formula & space group & case & theory & remark & result & experiment \\
\hline
Li$_6$Cr$_2$O$_7$ & P$\bar{1}$ & - & r2SCAN+U & - & average net Bader charge per Li atom 0.89 e; average net Bader charge per Cr atom 2.05 e; average net Bader charge per O atom -1.35 e & - \\
Ca$_3$Hg$_2$ & P4/mbm & - & r²SCAN & - & single-crystal elastic constant C11 45.4 GPa; single-crystal elastic constant C12 28.3 GPa; single-crystal elastic constant C13 30.6 GPa; single-crystal elastic constant C33 40.0 GPa; single-crystal elastic constant C44 20.4 GPa; single-crystal elastic constant C66 8.4 GPa & - \\
Li$_2$W$_2$O$_7$ & P$\bar{1}$ & - & r²SCAN & without LO-TO splitting & maximum zone-center phonon frequency (no LO-TO splitting) 981 cm^-1 & highest zone-centre phonon = 966 cm⁻¹ (powder, Raman spectroscopy) \\
La$_2$Ge$_2$Se & R$\bar{3}$m & - & r2SCAN+rVV10 & - & computed bandgap energy 0.00 eV & - \\
Ba$_2$YGaS$_5$ & P$\bar{1}$ & - & r2SCAN with spin–orbit coupling & - & hole-band spin splitting 0.00 meV; valence-band spin-splitting constant 0.00 eV Å; magnitude of the conduction-band spin splitting 0.00 meV; spin-splitting coefficient α for conduction electrons 0.00 eV Å & - \\
NaPdF3 & P21/m & - & r²SCAN & - & electron effective mass along b 2.3 m₀; electron mass in a direction 17° away from the perpendicular to the b–c plane 3.8 m₀; effective electron mass at 17° to the c direction 6.6 m₀ & - \\
Cs2MgNp2S6 & C2/m & - & r2SCAN+rVV10 & - & DOS-weighted average of E − E$_{VBM}$ over occupied S 3p states -1.92 eV & - \\
Ga$_4$Al$_3$P$_6$As & R3m & biaxially strained by -0.5% in the (10$\bar{1}$0) plane & HSE06 & - & computed minimum direct band gap 2.479 eV & - \\
Cd$_3$SSe$_2$ & P3m1 & - & HSE06 & - & computed max. energy gap near E$_F$ 1.541 eV; computed electronic gap between occupied and empty levels 1.541 eV & - \\
Na$_4$Ga$_3$Ge$_3$O$_{12}$I & P$\bar{4}$3n & calculated at 600 K & r²SCAN & - & median mean free path of heat-carrying phonons 23 nm; median group speed of heat-conducting phonon modes 2.0 km s⁻¹; median τ$_{ph}$ (heat carriers) 7.3 ps & - \\
C$_{24}$H$_{24}$Cl$_6$Cu$_2$N$_4$O$_8$ & P$\bar{1}$ & - & HSE06 & - & largest magnitude of the magnetisation integrated over one Cu-centred atomic sphere 0.76 μB & - \\
BeSiSe$_3$ & Cc & bands: hse06, direction: fastest, kelvin: 300, field: 100, length: 50 & ensemble Monte Carlo (on r2SCAN's valleys corrected by HSE06) & with couplings borrowed from higher states & peak electron drift velocity 0.81 10⁷ cm/s; field required for 90% of maximum electron velocity 290 kV/cm; electron drift velocity reduction from E$_{peak}$ to 2E_peak 10 %; electron drift velocity at 100 kV/cm 0.43 10⁷ cm/s; ensemble-averaged electron energy at a field strength of 100 kV/cm 0.050 eV; electron v$_{avg}$ from x = 0 to 50 nm under an applied field of 100 kV/cm 0.42 10⁷ cm/s & - \\
ZnGeSe$_2$ & P3m1 & calculated at 300 K & r2SCAN+rVV10 & - & phonon frequency below which 50% of the heat is carried for a grain size of 100 nm 53 cm^-1; phonon frequency below which 90% of the heat is carried for a grain size of 100 nm 95 cm^-1 & - \\
ScZnInO$_4$ & Imma & - & PET-OMat-S (machine-learned potential) & without LO-TO splitting & maximum zone-center phonon frequency (no LO-TO splitting) 584 cm^-1 & - \\
Li$_2$GeF$_6$ & P321 & - & r²SCAN & - & phonon free energy F$_{ph}$(50 K) 62 meV per atom; phonon free energy F$_{ph}$(100 K) 60 meV per atom; phonon free energy F$_{ph}$(200 K) 51 meV per atom; phonon free energy F$_{ph}$(298 K) 34 meV per atom; phonon free energy F$_{ph}$(600 K) -54 meV per atom; phonon free energy F$_{ph}$(1000 K) -228 meV per atom & - \\
MoCo & Pmma & - & LDA & - & atomic volume 12.2 Å³/atom & - \\
Hg3BeTe4 & P-43m & holes & r2SCAN with spin–orbit coupling & The undoped crystal's own electrons and holes change the coefficient by 10 μV/K or more up to 10¹⁹ per cm³ at 600 K and up to 10¹⁹ at 900 K, and the second set's often at heavier doping and lower temperature too. Those values, of which some even have their sign reversed, hang on the gap, and on giving electrons and holes the same relaxation time. r2SCAN usually makes a gap too narrow. HSE06 gives these bands a gap of 0.63 eV & maximum PF/τ at 600 K with a Seebeck coefficient of at least 100 μV/K in magnitude 18 ×10¹⁰ W/(m K² s) & - \\
MgInGaTe4 & I-4 & (110) surface, ending in half a plane of MgGa over Te & r2SCAN+rVV10 & - & E$_{SS}$ − E$_V$ (filled surface states) 0.11 eV; offset of the empty surface band minimum below the bulk CBM 0.23 eV; half the trace of the surface stress tensor (tensile positive) 0.6 N/m & - \\
Al$_2$Ge$_2$TeSe & P2/m & - & rev-vdW-DF2 & - & computed bandgap energy 0.76 eV & - \\
C15H16BrNO4 & P21 & - & r2SCAN+rVV10 & - & electric field gradient (EFG) V$_{zz}$ at nitrogen nuclei -6.24 ×10²¹ V/m²; EFG asymmetry parameter η at the N site 0.25; absolute value of the nuclear quadrupole coupling constant of nitrogen 3.08 MHz; maximum nitrogen nuclear quadrupole resonance (NQR) frequency 2.51 MHz; electric field gradient (EFG) V$_{zz}$ at bromine nuclei 75.2 ×10²¹ V/m²; EFG asymmetry parameter η at the Br site 0.09 & - \\
Al4N3P & P3m1 & - & GGA-PBEsol & - & bulk modulus K 151 GPa & - \\
Ba$_2$CoPtN & P4/mmm & P = 4 GPa & HSE06 & - & atomic volume 22.0 Å³/atom & - \\
AgInS$_2$ & R$\bar{3}$m & missing In atom & r2SCAN with HSE06 band edges & further charges may be stable & (1+/1-) level relative to the valence band maximum 0.53 eV; (1+/1-) level's depth below the conduction band minimum 0.38 eV; (1-/3-) level relative to the valence band maximum 0.57 eV; (1-/3-) level's depth below the conduction band minimum 0.34 eV & - \\
monoclinic cesium hydrogen sulfate & - & mobile electrons & r2SCAN with spin–orbit coupling & - & Seebeck coefficient S at room temperature and doping concentration 1e+18 cm⁻³ -404 μV K⁻¹; Seebeck coefficient S at room temperature and doping concentration 1e+19 cm⁻³ -213 μV K⁻¹; Seebeck coefficient S at room temperature and doping concentration 1e+20 cm⁻³ -68 μV K⁻¹ & - \\
MgVF6 & P-1 & - & r2SCAN+U & - & average phonon frequency of the Mg atoms 330 cm^-1; average phonon frequency of the V atoms 377 cm^-1; average phonon frequency of the F atoms 304 cm^-1 & - \\
InGa$_2$F$_9$ & P321 & - & r²SCAN & - & frequency of the strongest IR mode 554 cm^-1; band strength A of the most intense IR absorption 947 km/mol; IR intensity summed over all modes 3109 km/mol; highest polar longitudinal optical phonon frequency 655 cm^-1 & - \\
In$_2$AlBAs$_4$ & Amm2 & - & PET-OMAD-S (machine-learned potential) & - & min. optical phonon freq. at Γ (imag. as negative) 42.17 cm^-1 & - \\
Mn2ScTaO6 & R3 & elements: metals & r2SCAN+U & - & E$_{form}$ of the lowest-energy stoichiometric antisite pair 0.12 eV & - \\
WRh$_2$ & I4$_1$/amd & (101) facet, thickness t = 7.6 Å & r²SCAN & - & density of electronic states g(E) within roughly 0.2 eV on either side of the Fermi level 0.815 states/eV per atom & - \\
PdCoO$_2$(01$\bar{1}$2)/Rb$_2$Se$_3$(110) & - & - & r2SCAN+rVV10 & this method failed a lab check: work of separation & work per unit area to separate the interface into two free surfaces 0.630 J/m² & - \\
Sc$_6$SnSb$_5$ & C2/m & - & r2SCAN+rVV10 & - & Sc–Sb nearest-neighbor distance 2.93 Å; Sc–Sn nearest-neighbor distance 2.93 Å & - \\
Sc$_4$OsCl$_4$ & C2/c & holes & r2SCAN with spin–orbit coupling & The undoped crystal's own electrons and holes change the coefficient by 10 μV/K or more up to 10¹⁸ per cm³ at 600 K and up to 10²⁰ at 900 K, and the second set's often at heavier doping and lower temperature too. Those values hang on the gap, and on giving electrons and holes the same relaxation time. r2SCAN usually makes a gap too narrow. HSE06 gives these bands a gap of 1.30 eV & Seebeck coefficient S at T = 900 K and doping concentration 1e+18 cm⁻³ 236 μV K⁻¹; Seebeck coefficient S at T = 900 K and doping concentration 1e+19 cm⁻³ 321 μV K⁻¹; Seebeck coefficient S at T = 900 K and doping concentration 1e+20 cm⁻³ 359 μV K⁻¹; Seebeck coefficient S at T = 900 K and doping concentration 1e+21 cm⁻³ 172 μV K⁻¹ & - \\